Calculated properties

compound	symmetry	functional	result	measured
rhombohedral KDyS2(10-11) covered by cubic BaO(100)	-	r²SCAN+rVV10	work per unit area to separate the interface into two free surfaces 0.369 J/m^2; minimum atom–atom distance between film and substrate 2.61 Å; interface dipole Δ 0.426 eV	-
HfSiO4	I41/amd	r2SCAN	orientationally averaged coefficient of linear thermal expansion αL at 300 K from fully quasiharmonic r²SCAN calculations 2.8 ×10⁻⁶ K⁻¹; degree of cancellation of the positive thermal expansivity contribution by negative-γ phonon modes at T = 300 K (r2SCAN meta-GGA) 15 %; lattice heat conductivity over linear thermal expansivity (λ_lat/α) at 300 K with the r2SCAN functional 7.24 MW/m	linear thermal expansion coefficient = 3.6 10⁻⁶/K (298 to 1573 K, XRD)